DFT results

crystal; space group; case; functional; result; observed
PtBe; P213; -; DFT (r2SCAN); bulk modulus B_0 207 GPa; -
B2 AgCd; -; -; DFT (PBEsol); volume 18 Å³ per atom; volume = 18.46 Å³/atom (diffraction)
pyrite-type ZnSe2; Pa-3; (110) surface, 4.5 Å film; hybrid DFT (HSE06); surface ionisation energy 6.0 eV; -
Rb2TeS4; C2/m; -; r2SCAN+rVV10; "min. optical phonon freq. (Γ point) 43 cm-1; highest phonon frequency at Γ with the non-analytical term correction 480 cm-1"; -
Rb2LiSbCl6; Fm-3m; -; r2SCAN+rVV10, calibrated; ¹²¹Sb Mössbauer isomer shift -10.96 mm/s; -
CaCrB2O5; P-1; -; r2SCAN+U+rVV10; volume 11 Å³ per atom; -
antifluorite Rb2S; -; -; hybrid DFT (HSE06); calculated minimum direct band gap 3.446 eV; -
Li2Ba; Fd-3m; -; DFT (r2SCAN); volume 36 Å³ per atom; -
Sr3MoO6; R-3; species: CO2; DFT (r2SCAN); "energy release (−ΔE) on reactive uptake of CO2 2.38 eV per molecule; relative mass taken up as CO2 in the first step 19.4 %"; -
L12 Pt3Sn; Pm-3m; at 8 GPa; DFT (PBEsol); "electron-phonon coupling strength λ 0.214; 300 K electron mean free path 7.706 nm"; -
K3Ag3As2; R-3m; -; DFT (r2SCAN); volume 28 Å³ per atom; volume = 27.64 Å³/atom (diffraction)
CdSnS2; R3m; ultrathin sheet, 1L; PBE+D3(BJ); cleaving energy 0.4 J/m2; -